DFT results

Task: estimate the r2SCAN+U+rVV10 result for BeMnCl4 (space group Cmcm).
Answer: density 2.72 g/cm³ and energy above competing phases 44 meV/atom

Task: estimate the r2SCAN result for PdTe (space group R-3m).
Answer: resistivity at 300 K 20.0 μΩ cm
As measured, PdTe (NiAs-type hexagonal, P63/mmc) has a resistivity of 61.7 μΩ cm (single crystal, 300 K, four-probe resistivity).

Q: What does r2SCAN+rVV10 give for GaSbSe (space group P3m1)?
A: The density is 5.22 g/cm³, the energy above competing phases is 63 meV/atom and the cohesive energy is 3.23 eV/atom.

Q: What does PBEsol give for AlN (biaxially strained by +1% in the (0001) plane)?
A: The transverse speed of sound in a polycrystal is 6.064 km/s and the elastic Debye temperature is 911.0 K.
Experimentally, unstrained AlN (wurtzite, P63mc) has a transverse speed of sound of 6.333 km/s and a Debye temperature of 950 K (0 K, calorimetric).

Task: estimate the HSE06@PBE result for ordered In0.5Ga0.5N (space group P3m1) ([0001], [1-100] shear strain component = +1.2%).
Answer: calculated band gap 1.34 eV
As measured, In0.5Ga0.5N (alloy, wurtzite, P63mc) has a band gap of 1.75 eV (film, 295 K, optical absorption).

Q: What does r2SCAN give for ScP3 (space group Im-3)?
A: The density is 2.65 g/cm³, the cohesive energy is 4.10 eV/atom and the states at Fermi level is 0.486 per eV per atom.

Task: estimate the PET-OMAD-S (machine-learned potential) result for Cs2MgSbI (space group Cc).
Answer: volume 45.6 Å³ per atom

Task: estimate the the learned potential PET-MAD, at its own relaxed structure and not DFT's result for LiHF2 (space group Ibam).
Answer: volume by a learned potential 8.54 Å³ per atom, formation energy by a learned potential -2.391 eV per atom and energy above rivals by a learned potential 56 meV per atom
Measurements on LiHF2 (R-3m) find a formation enthalpy of -945.3 kJ/mol (298 K).

Task: estimate the PBEsol result for L12 TiPd3 (uniaxially strained by +1.6% along [001]).
Answer: calculated band gap 0.00 eV

Task: estimate the r2SCAN result for Sm3Ga5TiO14 (space group P3).
Answer: bulk modulus 144 GPa

Task: estimate the r2SCAN result for RhCuAl4 (space group I422).
Answer: Drude plasma energy (mean over directions) 6.293 eV, Drude plasma energy (in the basal plane) 6.742 eV, Drude plasma energy (along c) 5.282 eV, resistivity times mean free path, ρλ (mean over directions) 10.82 10⁻¹⁶ Ω m², resistivity times mean free path, ρλ (in the basal plane) 9.671 10⁻¹⁶ Ω m² and resistivity times mean free path, ρλ (along c) 14.19 10⁻¹⁶ Ω m²

Task: estimate the r2SCAN result for Mn5Ga3 (space group P4/mmm).
Answer: largest atomic moment 3.79 μB, magnetisation 0.00 T, size of the spin polarisation at Fermi level 0.0 % and lead of parallel spins over the best other order -62 meV per magnetic atom

Q: What does r2SCAN give for CaAlSnN3 (space group R3m)?
A: The density is 5.12 g/cm³ and the cohesive energy is 4.74 eV/atom.

Q: What does PBE give for NiFeOF3 (space group Amm2)?
A: The largest atomic moment is 3.45 μB, the magnetisation is 0.00 T and the lead of parallel spins over the best other order is -220 meV per magnetic atom.

Q: What does PBEsol give for Mo2AlN (space group P63/mmc)?
A: The energy of formation is -0.30 eV per atom.

Q: What does r2SCAN+rVV10, with polar phonons by Feynman's polaron give for Zn2SnSe4 (space group I-4)?
A: The mass of the electrons' large polaron is 0.161 mₑ.

Q: What does PBEsol give for MoPd3 (space group I4/mmm) (same cell size and shape as NbPd3)?
A: The resistivity times mean free path, ρλ (in the basal plane) is 7.599 10⁻¹⁶ Ω m² and the resistivity times mean free path, ρλ (along c) is 23.02 10⁻¹⁶ Ω m².

Q: What does r2SCAN give for CsMgF3 (space group Pm-3m)?
A: The density is 4.82 g/cm³, the energy above competing phases is 48 meV/atom and the cohesive energy is 4.46 eV/atom.

Q: What does HSE06 give for Na5Li4Ta3S12 (space group I-42m)?
A: The calculated least direct gap is 3.88 eV and the density is 2.96 g/cm³.

Q: What does r2SCAN+rVV10 give for rhombohedral Pb2ScNbO6 (space group R3)?
A: The density is 8.01 g/cm³, the energy above competing phases is 1 meV/atom and the cohesive energy is 6.01 eV/atom.

Task: estimate the HSE06 result for Bi2MgGeTe5 (space group P3m1).
Answer: calculated band gap 1.39 eV

Task: estimate the PBE result for LaRu2Si2 (space group I4/mmm).
Answer: density of states within about 0.2 eV of the Fermi level 0.448 states/eV per atom

Task: estimate the r2SCANh result for a Sb_Ge center (site 1 of 2) in ScGe2NbO8 (space group I-4) (1/4 substitution) (remark: doubtful).
Answer: net spin moment of the cell 0.250 μB and largest spin moment on one atom 0.036 μB

Q: What does r2SCAN give for GaSb (biaxially strained by -3.6% in the (001) plane)?
A: The calculated smallest direct gap is 0.530 eV.
Experimentally, unstrained GaSb (sphalerite, F-43m) has a band gap of 0.7 eV.